At the HSE06 level, Ga$_{2}$Se$_{2}$Te (Immm) (on the lattice of Sc2Se2Te) shows a calculated E$_{g}$ of 0.0 eV.
At the HSE06 level, CsCdPuSe3 (Cmcm) shows a calculated E$_{g}$ of 2.2 eV.
In the lab, SnNb2O6 (C2/c) shows an optical gap of 2.33 eV (roughly, with about 2.45 eV in most powders from a flux, at an unstated temperature, by diffuse reflectance). At the G0W0 with spin-orbit coupling level, foordite (SnNb$_{2}$O$_{6}$) shows a calculated E$_{g}$ of 3.1 eV.
According to r²SCAN+rVV10, the sodium gallium bromide NaGaBr$_{3}$ (P2$_{1}$/m) has a calculated E$_{g}$ of 3.6 eV.
According to TASK, Tl$_{4}$SbBi$_{3}$ (P-43m) (on the lattice of In4SbBi3) has a calculated E$_{g}$ of 0.0 eV.
At the r²SCAN+D4 level, AuSbS (Pca2$_{1}$) shows a calculated E$_{g}$ of 0.7 eV.
According to HSE06, the lanthanum tin sulfide La$_{12}$Sn$_{5}$S$_{28}$ (P1) has a calculated E$_{g}$ of 2.4 eV.
According to r²SCAN, TiFeSn intermetallic (P6$_{3}$/mmc) has a calculated E$_{g}$ of 0.0 eV.
According to r²SCAN, cubic HfP$_{2}$O$_{7}$ (Pa-3) has a calculated E$_{g}$ of 6.0 eV.
At the HSE06 level, MgFePdPt intermetallic (F-43m) shows a calculated E$_{g}$ of 0.0 eV.
In experiments on ZnS (β (cubic)), the band gap is 3.6 eV (direct). According to r²SCAN, the zinc sulfide ZnS (P3m1) has a calculated E$_{g}$ of 2.7 eV.
Experiment gives K2CdSnS4 (monoclinic) at ambient pressure a band gap of 2.2 eV. According to HISS+SOC, the potassium cadmium tin sulfide K$_{2}$CdSnS$_{4}$ (I-4) (at 0.5 GPa) has a calculated E$_{g}$ of 3.4 eV.
At the HSE06 level, the iron cobalt phosphide FeCoP$_{4}$ (P2/m) shows a calculated E$_{g}$ of 0.0 eV.
At the HSE06 level, NaLi2(NH)(NH2) (Pm) shows a calculated E$_{g}$ of 2.5 eV.
According to HSE06, La$_{4}$Zn$_{2}$Mg intermetallic (R-3m) has a calculated E$_{g}$ of 0.0 eV.
According to HSE06, LiSr2YTe4 (P2/m) has a calculated E$_{g}$ of 1.5 eV.
According to r²SCAN0, the lanthanum zirconium sulfide La$_{2}$ZrS$_{5}$ (Pnma) (on the r2SCAN structure) has a calculated E$_{g}$ of 2.8 eV.
At the HSE06 level, the magnesium cadmium mercury telluride MgCd$_{2}$Hg$_{2}$Te$_{5}$ (Cm) shows a calculated E$_{g}$ of 1.1 eV.
According to HSE06, the francium thallium bromide FrTl$_{3}$Br$_{4}$ (Cmmm) has a calculated E$_{g}$ of 3.4 eV.
At the TM level, TiMoCu intermetallic (P4/nmm) shows a calculated E$_{g}$ of 0.0 eV.
At the HSE06 level, the potassium cadmium telluride K$_{2}$CdTe$_{2}$ (Ibam) shows a calculated E$_{g}$ of 2.7 eV.
At the r²SCAN level, alpha-Y$_{2}$NCl$_{3}$ shows a calculated E$_{g}$ of 4.1 eV.
At the HSE06 level, the sodium lithium cobalt fluoride Na$_{3}$Li$_{3}$CoF$_{8}$ (C2/m) shows a calculated E$_{g}$ of 5.0 eV.
At the HSE06 level, the potassium copper bromide KCuBr$_{2}$ (Cmcm) shows a calculated E$_{g}$ of 3.1 eV.